Y2AuS (space group Cmcm) / DFT-r2SCAN / volume 23 Å^3/atom
β-MgCl2 / HSE06+D3 / volume 21 Å^3/atom; vs measured: volume 22.68 Å³/atom (diffraction)
CaPtGeH (space group P4/nmm) / DFT-r2SCAN / volume 16 Å^3/atom
LaPtGaSi (space group Cmcm) / DFT-r2SCAN / volume 21 Å^3/atom
InGa4P5 (space group R3m) / rev-vdW-DF2 / volume 22 Å^3/atom
Rb2LiVF6 (space group Fm-3m) / r²SCAN+U / volume 14 Å^3/atom
CdPb2SeTe2 (space group I-4m2) / PET-OMAD-S (machine-learned potential) / volume 40 Å^3/atom
Sc2AlSi2 (space group P4/mbm) / DFT-PBEsol / volume 17 Å^3/atom